Compound; Space group; experimental value; Method; Result
PtBi2; P-3m1; PtBi2 (Pa-3): Sommerfeld coefficient = 2.001 mJ/(mol K²) (by relaxation calorimetry, on a single crystal); PBEsol with the coupling to phonons; Sommerfeld coefficient 9.20 mJ/(mol K²)
tetragonal WCdBa2O6; I4/m, No. 87; -; PBEsol, harmonic, at constant volume; isochoric heat capacity at T = 298 K from harmonic lattice dynamics (DFT-PBEsol) 207 J/(mol K)